formula	volume of the conventional unit cell (experimental) [Å³]
Al3Hf (D022, I4/mmm, Z = 2)	135.3
Ni2Sc (C15 Cu2Mg type, Fd-3m, 24 atoms per cell)	332.2
NH4H2AsO4 (KDP type, I-42d, 48 atoms per cell, 298 K)	457.5
USi3 (Cu3Au type, Pm-3m, 4 atoms per cell)	65.94
CaMnSi (P4/nmm, Z = 2, powder, neutron diffraction at low temperature)	123.9
HgCl (I4/mmm, 8 atoms per cell)	217.4
C9H29Br7N4Pb2 (Cmc21, Z = 4, 293 K, diffraction)	2741
C5H6O5NCl (P-1, Z = 2, 291 K, diffraction)	380.3